First-principles data

DFT (PBE) predicts that AgCd (Pm-3m) (at 3 GPa) has an average DOS within approximately ±0.2 eV of the Fermi level of 0.244 states/eV per atom, a ⟨vF⟩ of 14.74 10⁵ m/s, a direction-averaged Drude plasma frequency of 9.325 eV and a product of resistivity and electron mean free path, averaged over directions of 8.805 10⁻¹⁶ Ω m².
PET-MAD-S 1.6 (machine-learned potential) predicts that GaBaGeH (P3m1) has a mean atomic volume of 21.3 Å^3/atom.
r2SCAN meta-GGA gives TiZrAc2O6 (P21/c) a mass density of 8.11 g/cm3, an energy above the lowest-energy combination of other phases of 65 meV atom⁻¹, a cohesive energy of 6.93 eV/atom and a Fermi-level density of states of 0.04 per eV per atom.
DFT-LDA gives NiHfGe (F-43m) a lowest Γ-point phonon frequency excluding acoustic modes (imaginary reported as negative) of 204.6 cm^-1.
DFT (PBE) predicts that lanthanum yttrium oxide (P3m1) (at 1.5 GPa) has a mean atomic volume of 15.2 Å^3/atom.
HSE06 hybrid DFT gives SnAu2BaS4 (C2221) a computed smallest direct band-gap energy Eg,dir of 1.82 eV.
r2SCAN meta-GGA gives Be5Hf (P6/mmm) a plasma energy ħω_p (r2SCAN) of 3.84 eV, a r2SCAN resistivity of a square wire of width 8 nm at 300 K of 50.8 μΩ·cm, a Ziman resistivity ρe-ph at T = 77 K (r²SCAN) of 3.31 μΩ·cm, a temperature coefficient of the phonon-limited resistivity at 300 K in r2SCAN of 0.44 % per K, an electron mean free time in the Drude model at 300 K of 12.4 fs and a maximum-to-minimum directional resistivity ratio from the r²SCAN functional of 1.01.
G₀W₀@HSE06 gives SrRbAs (P4/nmm) (start: HSE06) a minimum direct G0W0 band gap (HSE06 starting point) of 2.31 eV and a G0W0 offset of the lowest direct gap above the band gap (HSE06 starting point) of 0.16 eV.
r2SCAN meta-GGA gives Al2NiMg (Fm-3m) a mean atomic volume of 14.2 Å^3/atom.
HSE06 hybrid DFT predicts that CrAlTlF7 (Cmcm) has a computed energy band gap of 5.04 eV.
HSE06 hybrid DFT predicts that Pb3Tl2Se4 (P-3m1) has a computed smallest direct band-gap energy Eg,dir of 0.55 eV.
r2SCAN+rVV10 gives Be2RbCN3 (C2) a mean atomic volume of 14.2 Å^3/atom.
When Zr (P63/mmc) at ambient pressure is measured, the Debye temperature is 290 K (calorimetric, limit T to 0 K). DFT (PBEsol) gives hcp zirconium (at 3 GPa) a θD^el of 249.8 K.
r2SCAN+U gives Sr2NiPoO6 (Fm-3m) a mass density of 6.77 g/cm3.
r2SCAN meta-GGA predicts that Mo2ScB4 (Immm) has an rms electron velocity at the Fermi level of 5.94 10⁵ m/s.
DFT (PBE) predicts that PdCaSr (Pnma) has a mass density of 4.28 g/cm3, an energy above the lowest-energy combination of other phases of 4 meV atom⁻¹, a cohesive energy of 2.93 eV/atom and a Fermi-level density of states of 0.43 per eV per atom.
HSE06 hybrid DFT gives CaTlI3 (Cmcm) a computed energy band gap of 4.06 eV.
r2SCAN meta-GGA predicts that Pb4Pt3Cs (R-3m) has a spin polarization P of the electric current (P < 0 for minority spin) of 0.0 %, a minimum plasma energy ħω_p over all directions of 0.88 eV, a maximum plasma frequency over all directions of 3.30 eV, a ρ0λ of 35.2 10⁻¹⁶ Ω m², a resistivity–mean free path product along the most favorable axis of 24.4 10⁻¹⁶ Ω m² and a ρ × λ (worst-case axis) of 295.4 10⁻¹⁶ Ω m².
VASP (PBEsol with hybrid band edges) gives germanium containing 10^20.15 gallium atoms per cm³, grown in a 10^−1 bar hydrogen atmosphere at 600 °C and then heat-treated at 300 °C a common logarithm of the number of holes per cubic centimeter of 20.15, a log10 of the compensating charge density in cm⁻³ of 12.61 and a dopant supersaturation of -0.139 eV.
r2SCAN meta-GGA gives HfCuLiS3 (Cmc21) an electron effective mass in the lightest direction of 0.32 mₑ, a largest principal value of the conduction-band effective mass tensor of 4.06 mₑ, an electron effective mass for density of states calculations of 1.71 mₑ, a vertical energy gap from the conduction band edge to the next band up of 0.21 eV, a closest approach in energy of the next band to the lowest conduction band in the vicinity of the CBM of 0.00 eV and an effective hole mass mh* along the direction of smallest mass of 0.61 mₑ.
DFT (PBEsol) gives L12 Pd3Ti (+1.6% uniaxial strain along [001]) a ⟨vF⟩ of 2.526 10⁵ m/s, a direction-averaged Drude plasma frequency of 2.613 eV, a basal-plane Drude plasma energy ħω_p of 2.575 eV, a free-carrier plasma energy in the c direction of 2.688 eV, a product of resistivity and electron mean free path, averaged over directions of 32.12 10⁻¹⁶ Ω m² and a ρλ perpendicular to the c-axis of 32.31 10⁻¹⁶ Ω m².
In the lab, GdF3 (Pnma) shows a formation enthalpy of -1699 kJ/mol (298.15 K, calorimetry). r2SCAN meta-GGA predicts that gadolinium fluoride (Pmmn) has an E_form of -4.27 eV/atom.
r2SCAN+rVV10 predicts that Bi2MgSr2 (Cmc21) has a mass density of 5.82 g/cm3, an energy above the lowest-energy combination of other phases of -34 meV atom⁻¹ and a cohesive energy of 3.13 eV/atom.
r2SCAN meta-GGA gives TaSeS (P63/mmc) a photon-energy span of the hyperbolic band of 0.43 eV, a C* value in CIELAB colour space of 12, a perceptual lightness L* of 50, a color coordinate a* of 6, a b* of -10 and a lowest principal plasma energy of 0.80 eV.
Experiment gives ZnIn2Se4 (I-4) a band gap of 1.74 eV (thiogallate, 300 K, indirect, optical). DD-r2SCANH with spin-orbit coupling predicts that defect chalcopyrite zinc indium selenide has a computed energy band gap of 2.13 eV.
HSE06 hybrid DFT predicts that GaTl3Te4 (I-42m) has a computed smallest direct band-gap energy Eg,dir of 0.84 eV.
r2SCAN+U gives Mn2Mo3O8 (P63mc) an E_form of -1.96 eV/atom.
r2SCAN meta-GGA predicts that Pd2MgTmH3 (R-3m) has an E_form of -0.57 eV/atom.
r2SCAN+rVV10 gives OsUBaO7 (Cmcm) a rigidity modulus of 48 GPa and a tensile modulus of 117 GPa.
HSEsol gives AlGaScN3 (I4mm) a computed Eg (direct) of 1.880 eV.
r2SCAN meta-GGA gives Hf4KCN4 (R-3m) a net spin moment of 0.00 μB per atom.
r2SCAN meta-GGA predicts that sodium hexafluoroantimonate (Fm-3m) (+1.5% uniaxial strain along [111]) has an electron effective mass m* of 0.89 mₑ.